Simulation summary

1. C4H14Cl4N2Sn (P21/c): r2SCAN+rVV10 computed E_gap 4.13 eV
2. Bi2S2Se (R-3m), -0.8% [1-100] uniaxial strain: r2SCAN+D3(BJ) lowest ω_opt(Γ) (< 0 if imaginary) 42.34 cm-1
3. proustite Ag3AsS3, negative charge carriers (e⁻): r2SCAN with spin–orbit coupling S at carrier concentration 1e+18 cm⁻³ and T = 300 K -524 uV/K, S at carrier concentration 1e+19 cm⁻³ and T = 300 K -329 uV/K, S at carrier concentration 1e+20 cm⁻³ and T = 300 K -161 uV/K, S at carrier concentration 1e+21 cm⁻³ and T = 300 K -57 uV/K
4. TiWN3 (Imm2): r²SCAN computed E_gap 0.00 eV
5. ordered Ga0.75Al0.25P (P-43m), O_P: r2SCAN with HSE06 band edges (0/+) thermodynamic transition level above the valence band edge 1.25 eV, donor ionization energy (0/+) 1.05 eV, acceptor ionization energy (-/0) 1.66 eV, (-/0) thermodynamic transition level below the conduction band edge 0.64 eV
6. PdSn3 (Pmmn): r²SCAN V/N 23.4 Å³/atom [lab value: PdSn3 (Cmce): volume = 22.45 Å³/atom (diffraction)]
7. ZrTaS4 (C2/m): r2SCAN+rVV10 C11 48.1 GPa, C12 10.6 GPa, C13 33.9 GPa, C22 165 GPa, C23 31.0 GPa, C33 112 GPa
8. β-Ga2O3 (C2/m), (C_O–Zn_Ga) defect complex: PBE0 (0/3+) thermodynamic transition level above the valence band edge 3.32 eV, acceptor ionization energy (-/0) 3.44 eV, (2-/-) thermodynamic transition level above the valence band edge 4.50 eV